DFT results

Crystal	Space group	Case	Functional	Volume [Å³ per atom]	observed
orthorhombic B3AlAs4	#38	-	DFT-PBEsol	15.9	-
hexagonal AlMn3Nb2	#194	-	DFT-r2SCAN	14.8	-
Cu4As	I4/m	-2.4% uniaxial strain along [110]	DFT-r2SCAN	12.5	-
cubic InCoPdSc	#216	-	DFT-HSE06	16.9	-
tetragonal Cs2SeI4	#139	-	r²SCAN+D4	51.3	-
hexagonal VTaCN	#186	-	MS1	10.1	-
Y8SnBi5	I-4	-	r²SCAN+rVV10	29.1	-
rhombohedral Co9Sc2La	#166	-	DFT-r2SCAN	14.1	-
triclinic ordered Mg1.5Zn0.5TiSiO6	#1	-	SevenNet-l3i5+D3(BJ) (machine-learned potential)	11.0	-
monoclinic BiSBr	#11	-	HSE06+D3	31.1	BiSBr (Pnma): volume = 26.00 Å³/atom (diffraction)
trigonal InBi2Te3	#164	-	r²SCAN+rVV10	33.4	-
trigonal Ga3Al3P2As4	#156	-	DFT-r2SCAN	22.0	-
monoclinic SiS2	#14	-	DFT (LDA)	21.3	SiS2 (I-42d): volume = 21.34 Å³/atom (diffraction)
AuSi2P3	Imm2	-	DFT-r2SCAN	19.1	-
monoclinic In3NaI8	#12	-	r²SCAN+rVV10	43.9	-
monoclinic ordered In0.5Al0.5Cl3	#5	under uniaxial strain of +1% in the [100] direction	r²SCAN+D3(BJ)	24.4	-
monoclinic W2OF8	#12	under biaxial strain of +1.2% in the (001) plane	rVV10	15.9	-
orthorhombic GaAu2MgCa	#22	-	DFT-PBEsol	20.7	-
orthorhombic Nb	#70	-	DFT (LDA)	17.4	Nb (Im-3m): volume = 17.98 Å³/atom (diffraction)
W3Mo3Pt2	P-4m2	+2.4% biaxial strain in the (001) plane	optPBE-vdW	16.1	-
cubic ordered InSnSb0.25P0.75	#215	-	AM05	27.7	-
triclinic C6H8Br2HgN2	#2	-	r²SCAN+rVV10	12.3	volume = 12.79 Å³/atom (100 K, diffraction)
cubic Al2Pd	#225	-	DFT (LDA)	16.6	-
monoclinic Tl6Hg2Se2S	#12	-	r²SCAN+rVV10	30.7	-